Within r2SCAN+rVV10, at 300 K with vibrations, wurtz-stannite Cu2MgSiS4 is found to have an equilibrium volume at room temperature (r2SCAN + phonons) of 18.64 Å³/atom. Experiment gives it a volume of 18.83 Å³/atom (293 K, diffraction).